Simulation summary

Calculations on CRu4 (No. 10) with r²SCAN yield a volume of 12.5 Å³/atom.
With r²SCAN, we obtain for Ti12ZnGa3 (P4/mmm) an electrons per atom (filled shells, Ga 4p) of 2.8 and a band centre from the Fermi level (filled shells, Ga 4p) of -2.62 eV.
With r²SCAN, we obtain for the CsHg(010) surface (No. 2) (terminated by Hg over Cs) a work function of 2.08 eV.
With HISS, we obtain for C4H5N3Se (No. 2) (under 4.5 GPa) a calculated smallest direct gap of 4.546 eV.
Calculations on BaCs2NpO6 (No. 225) with r²SCAN yield a nearest neighbours (Np–O) of 1.99 Å, a nearest neighbours (Ba–O) of 2.64 Å and a nearest neighbours (Cs–O) of 3.29 Å.
With r²SCAN, we obtain for AlMo2V2 (No. 12) a states at the Fermi level per eV per atom of its element (V 3d) of 0.81, a states at the Fermi level per eV per atom of its element (Mo 4d) of 0.36 and a states at the Fermi level per eV per atom of its element (Al 3p) of 0.19.
With r²SCAN, we obtain for Ba3O2S (No. 164) an electron Frohlich coupling of 2.85, an electron polaron binding of 121 meV, an electron polaron mass of 0.96 m_e, a hole Frohlich coupling of 4.84 and a hole polaron binding of 212 meV.
With r²SCAN, we obtain for AuSnTi (No. 186) a log moment slope with log volume of 1.46 and a hydrostatic bulk modulus of 72.4 GPa.
With r²SCAN, we obtain for NbO (niobium monoxide) (No. 187) a density of states within about 0.2 eV of the Fermi level of 0.479 states/eV per atom and a mean Fermi velocity of 6.512 10⁵ m/s.
With r2SCAN+rVV10 with HSE06 band edges, we obtain for Pa-3 PtAs2(100) on Pm-3m BaSnO3(100) a valence offset (film less substrate) of 2.22 eV.
With r2SCAN+rVV10, we obtain for recoil-free γ-ray resonance absorption by gadolinium-155 in GdMnS3Tl (No. 63) an isomer shift against a source in SmPd3 (Gd) of 0.51 mm/s, a quadrupole coupling (Gd) of 3.95 mm/s, a field gradient Vzz (Gd) of 8.97 ×10²¹ V/m² and a field gradient's asymmetry (Gd) of 0.44.
Calculations on CaNi2Zn3 (No. 191) with r²SCAN yield a bulk modulus of 98 GPa.
Calculations on Co7Mo (No. 187) with PET-OMat-S (machine-learned potential) yield a volume of 11.2 Å³/atom.
Calculations on LaO6TaTi (No. 5) with r²SCAN yield a bulk modulus of 127 GPa.
Calculations on MnNaSe4U (No. 74) with r2SCAN+rVV10 yield a resistivity times mean free path along worst axis of 227 ×10⁻¹⁶ Ω m² and a spin polarisation of current of 100 %.
With EAM (force field), we obtain for Ti3Cu4 (I4/mmm) (-0.75% uniaxial strain along [110]) (remark: doubtful: it relaxed to a cell whose proportions differ from the given one's by over 8%) a volume of 14.4 Å³/atom. In experiments on unstrained Ti3Cu4 (I4/mmm), the volume is 13.86 Å³/atom (diffraction).
Calculations on the V_P defect in AsCa4OP (No. 107) with HSE (remark: further charges may be stable) yield a transition level above valence band (+3/+2) of 0.26 eV, a transition level below conduction band (+3/+2) of 1.77 eV, a transition level above valence band (+2/+1) of 1.00 eV, a transition level below conduction band (+2/+1) of 1.03 eV, a transition level above valence band (+1/0) of 2.03 eV and a transition level below conduction band (+1/0) of 0.00 eV.
With r2SCAN+rVV10, we obtain for KS6Br (P-1) an energy above hull of 64 meV/atom, a cohesive energy of 3.04 eV/atom and a density of 2.27 g/cm³.
With r²SCAN, we obtain for Mg2MnRh3 (No. 65) a mean Bader charge (Mg) of 1.59 e, a mean Bader charge (Mn) of 0.78 e and a mean Bader charge (Rh) of -1.32 e.
Calculations on AuNbRu2 (No. 123) with r²SCAN yield a states at the Fermi level per eV per atom of its element (Nb 4d) of 0.21, a states at the Fermi level per eV per atom of its element (Ru 4d) of 0.79 and a states at the Fermi level per eV per atom of its element (Au 5d) of 0.14.
Calculations on the Hg_Ga defect (site 1 of 4) in AlGa4InP6 (No. 5) (1 in every 12 substituted) with HSE yield a calculated widest gap near the Fermi level of 1.798 eV and a calculated gap between filled and empty levels of 0.000 eV.
Calculations on In2O3Ti (No. 62) with r2SCAN+U yield an electrons per atom (filled shells, In 5s) of 1.5, a band centre from the valence band top (filled shells, In 5s) of -2.80 eV, an electrons per atom (filled shells, In 5p) of 0.9, a band centre from the valence band top (filled shells, In 5p) of -3.44 eV, an electrons per atom (filled shells, Ti 3d) of 2.0 and a band centre from the valence band top (filled shells, Ti 3d) of -4.97 eV.
With r²SCAN, we obtain for Be2GeLa2O7 (No. 113) an isochoric specific heat at 298 K of 0.441 J/(g K).
Calculations on SSb2Sc2Sr2 (No. 139) with r2SCAN+rVV10 yield a hydrostatic bulk modulus of 53.9 GPa.
Calculations on amorphous Ge2Sc2O7 on Si with r²SCAN (remark: a learned potential made the glass; this method failed its lab check) yield an insulator density of 3.798 g/cm³ and an insulator's optical permittivity of 3.318.
With GGA-PBEsol, we obtain for InPd9Sb2 (No. 164) (+6.75% [0001]/[1-100] shear strain) a lowest optical phonon at the zone centre (negative if imaginary) of 25.76 cm⁻¹.
With r2SCAN+rVV10, we obtain for RbNaCd2Br6 (R3) a hole mass (in the ab plane) of 2.7 m_e and a hole mass (along c) of 0.90 m_e.
With r²SCAN, we obtain for Cu2P2Zr (No. 164) an electrons per atom (filled shells, Zr 4d) of 3.1, a band centre from the Fermi level (filled shells, Zr 4d) of -3.64 eV, an electrons per atom (filled shells, Cu 3d) of 9.7, a band centre from the Fermi level (filled shells, Cu 3d) of -3.88 eV, an electrons per atom (filled shells, P 3p) of 4.1 and a band centre from the Fermi level (filled shells, P 3p) of -4.45 eV.
With SevenNet-0 (machine-learned potential), we obtain for Ag4AsCuGa (No. 123) (remark: doubtful: it relaxed to a cell whose proportions differ from the given one's by over 8%) an elastic constant C44 of 20.13 GPa, a Poisson's ratio (Hill average) of 0.409, a longitudinal speed of sound in a polycrystal of 3.455 km/s, a transverse speed of sound in a polycrystal of 1.355 km/s and an elastic Debye temperature of 173.6 K.
Calculations on PtSSn (No. 198) with an optimally tuned hybrid (PBE-based, with a spin-orbit correction) yield a calculated excess of the least direct gap over the band gap, by the optimally tuned hybrid of 0.31 eV.
Calculations on the S_i defect in CuN2Zr4 (No. 63) with r²SCAN (remark: with one N atom pushed out of its site) yield a volume that one added S atom takes up of 21.3 Å³.
Calculations on Ba4Se6Zr (No. 167) with HSE yield a calculated least direct gap of 2.36 eV, a calculated band gap with spin-orbit coupling of 2.14 eV and a calculated least direct gap with spin-orbit coupling of 2.23 eV.